Computed values

| Compound | Symmetry | Case | Method | Remark | Result | experimental value |
|---|---|---|---|---|---|---|
| ErSn₂Zn | P4/nmm | - | r2SCAN meta-GGA | - | shear modulus 34.3 GPa; Young's modulus 88.3 GPa; Poisson ratio 0.29; density 8.60 g/cm³; hydrostatic bulk modulus 68.7 GPa; universal anisotropy index 0.34 | - |
| Mn₃Sn | Fm3̄m | uniaxial ε_[001] = -4.5%, ε⊥ = 0 | rVV10 | not the ground state; doubtful | orbital moment of the most magnetic element 0.019 μB; energy relative to the unstrained cell 17.77 meV/atom; uniaxial stress, positive in tension -10.22 GPa | - |
| Ga(010) on Si3N4(10−10) (β-silicon nitride structure) | - | - | r2SCAN+rVV10 | - | spacing 2.01 Å | - |
| CrMo₂Te₆ | C2/m | - | r2SCAN+rVV10 | - | field gradient Vzz (Cr) -2.72 ×10²¹ V/m²; field gradient's asymmetry (Cr) 0.06; quadrupole coupling size (Cr) 9.86 MHz; highest NQR line (Cr) 4.93 MHz; field gradient Vzz (Mo) -8.47 ×10²¹ V/m²; field gradient's asymmetry (Mo) 0.54 | - |
| CH₃NH₃TlGe₂Cl₆ | P1 | carriers: holes | HSE06 hybrid DFT | - | hole mass in HSE06, in the lightest direction 0.54 mₑ; hole mass in HSE06, in the heaviest direction 1.96 mₑ; assured density-of-states mass of the holes in HSE06 0.97 mₑ; complexity factor of the holes in HSE06 1.2; assured complexity factor of the holes in HSE06 1.2; least vertical distance from the holes' band to the next, near its edge, in HSE06 1.39 eV | - |
| Cs2RbInF4 | P2/m | - | vdW-DF2 | - | mean electron effective mass 0.63 electron masses | - |
| NbO₄Sc | I4₁/a | - | GW (G₀W₀@r2SCAN) | - | calculated least direct gap 5.54 eV; quasiparticle weight at valence top 0.76; quasiparticle weight at conduction bottom 0.79; calculated band gap with spin-orbit coupling 5.32 eV; calculated least direct gap with spin-orbit coupling 5.54 eV | NbO4Sc (monoclinic wolframite-type, P2/c): band gap 4.8 eV (powder, UV-vis diffuse reflectance) |
| amorphous Ge34Te66 | - | - | r2SCAN+rVV10 | a learned potential made the glass | density 5.462 g/cm³; Young's modulus 22.699 GPa; mean coordination 2.727; mean bond length 2.689 Å; formation energy 0.063 eV/atom | - |
| C12H13BrO2 | C2 | - | r2SCAN+rVV10 | - | mean Bader charge (C) 0.16 e; mean Bader charge (H) 0.04 e; mean Bader charge (O) -1.20 e; mean Bader charge (Br) -0.10 e | - |
| Cu2In2SiS6 | Cc | - | r2SCAN meta-GGA | - | rms displacement at 298 K (Cu, a) 0.150 Å; rms displacement at 298 K (Cu, b) 0.146 Å; rms displacement at 298 K (Cu, c) 0.152 Å; rms displacement at 298 K (In, a) 0.103 Å; rms displacement at 298 K (In, b) 0.123 Å; rms displacement at 298 K (In, c) 0.100 Å | - |
| Au₂Mg₇Pt₂ | Imm2 | - | r2SCAN meta-GGA | - | unscreened plasma energy of free electrons 5.33 eV; least unscreened plasma energy over polarisations 4.82 eV; lowest plasmon 9.89 eV; plasmonic quality −ε1/ε2 at 633 nm 1.1; sunlight absorbed by an opaque piece 25 %; daylight through a 10 nm film 30 % | - |
| C₆H₁₀N₈S₂ | C2/c | - | r2SCAN+rVV10 shifted to the HSE06 gap | - | onset of direct absorption at 1 per μm 5.12 eV; calculated onset above band gap 0.13 eV; onset of direct absorption at 10 per μm 5.47 eV; direct absorption at 589 nm 0.00 per μm; efficiency of an ideal solar cell 0.5 μm thick by direct absorption 0.0 % | - |
| Pt₃V₂(110) surface | I4/mmm | 7.6 Å thin film | r2SCAN meta-GGA | - | mean distance to the nearest neighbour 2.578 Å; distance between the film's outermost nuclei 5.758 Å; shortest distance between two atoms 2.526 Å | - |
| La2PdZn5 | Cmcm | - | r2SCAN meta-GGA | - | colour CIELAB (L*) 82; colour CIELAB (a*) 1; colour CIELAB (b*) 7; colour CIELAB (C*) 7 | - |
| CeH₆Ru | R3̄m | - | r2SCAN meta-GGA | - | volume 8.2 Å³ per atom | - |
| S₂Sn | Fd3̄m | fluorine-for-sulfur substitution (FS), at the defect's most favorable μ limit | r2SCAN with HSE06 band edges | further charges may be stable | formation energy with Fermi level at valence band top (charge +1) -1.12 eV; formation energy with Fermi level at valence band top (charge -1) 3.01 eV | - |